Computed values

* TlCuThSe$_{3}$ [#63]: DD-r²SCANH with spin-orbit coupling theoretical E$_{g}$ 2.76 eV
* wurtzite MgO [#186]: GW (G₀W₀@PBEsol) theoretical E$_{g}$ 5.69 eV; vs experiment: MgO (Fm-3m): band gap = 7.67 eV (ground-state structure, not zinc-blende)
* Ni$_{3}$In$_{2}$Sb [#187]: r2SCAN theoretical E$_{g}$ 0.00 eV
* BaCaTi$_{2}$O$_{6}$ [#25], +4.5% uniaxial strain along [010], other dimensions held: HSE03 theoretical E$_{g}$ 3.06 eV
* NbVO4 [P-6m2]: LDA theoretical E$_{g}$ 0.00 eV
* InAl$_{2}$Sb$_{2}$As [#156], at 6 GPa: WC theoretical E$_{g}$ 0.51 eV
* α-PbO2-type MgH$_{2}$: HSE06 theoretical E$_{g}$ 4.73 eV
* KLuO$_{2}$ [#194]: HSE06 theoretical E$_{g}$ 5.42 eV
* rock-salt CaS [#225]: revPBE theoretical E$_{g}$ 2.39 eV; vs experiment: band gap = 4.4 eV
* RbIn$_{2}$Cl$_{2}$F$_{5}$ [#139]: HSE06 theoretical E$_{g}$ 3.21 eV
* Mn2FeCoNi [Cmcm]: r2SCAN theoretical E$_{g}$ 0.00 eV
* Sr$_{2}$TiSnO$_{6}$ [#25]: BLYP theoretical E$_{g}$ 2.04 eV
* Ga$_{2}$S$_{3}$ [#167]: PBE0@PBE theoretical E$_{g}$ 2.19 eV; vs experiment: Ga2S3 (Cc): band gap = 3.2 eV
* LaTeCl [P4/nmm]: HSE06 theoretical E$_{g}$ 1.21 eV
* LiOsWO$_{6}$ [#113]: r2SCAN theoretical E$_{g}$ 0.25 eV
* MnFeCoNi [#10], -2.25% biaxial strain in the (001) plane: LDA theoretical E$_{g}$ 0.00 eV
* tetragonal GeO$_{2}$, started as Pnnm: PBEsol theoretical E$_{g}$ 1.57 eV; vs experiment: band gap = 4.68 eV (rutile, 10 K, optical absorption)
* Li3BeTeCl3 [R3m]: an optimally tuned hybrid with spin-orbit coupling theoretical E$_{g}$ 5.94 eV
* Au$_{3}$Pd [#221], on the lattice of Au3Cu: r2SCAN theoretical E$_{g}$ 0.00 eV
* alpha-quartz SiO$_{2}$, +3% biaxial strain in the (0001) plane: HSE06@PBE theoretical E$_{g}$ 7.50 eV; vs experiment: unstrained SiO2 (quartz, P3121): band gap = 9.0 eV (approximate)
* cubic diamond (C), -2% biaxial strain in the (001) plane: PBE theoretical E$_{g}$ 4.24 eV; vs experiment: unstrained C (diamond, Fd-3m): band gap = 5.48 eV (CVD)
* ThWB$_{4}$ (0 1 0) surface [#65], 14.4 Å film: PBEsol theoretical E$_{g}$ 0.00 eV
* LaAgCdSb$_{2}$ [#156]: HSE06 theoretical E$_{g}$ 0.50 eV
* ZrMoO2Cl4 [C2/m]: r²SCAN+D4 theoretical E$_{g}$ 0.00 eV
* AgScS$_{2}$ [#1], no spin: r2SCAN theoretical E$_{g}$ 1.72 eV
* Pb$_{3}$Mn$_{2}$Ru$_{2}$O$_{12}$ [#115]: r²SCAN+rVV10 theoretical E$_{g}$ 0.00 eV
* Hf$_{4}$Ir$_{7}$Si$_{6}$ [#229]: r2SCAN theoretical E$_{g}$ 0.00 eV
* CsCd$_{4}$As$_{3}$ [#123]: HSE06 theoretical E$_{g}$ 0.84 eV
* CdAl$_{2}$O$_{4}$ [#82]: HSE06 theoretical E$_{g}$ 4.40 eV
* Hf$_{3}$SnO$_{8}$ [#38]: HSE06@PBE theoretical E$_{g}$ 4.66 eV
* WReS$_{2}$Se$_{2}$ [#187], -0.8% biaxial strain in the (11-20) plane: rev-vdW-DF2 theoretical E$_{g}$ 0.00 eV
* Ti2CoAuP2 [Pmn21]: PBE theoretical E$_{g}$ 0.00 eV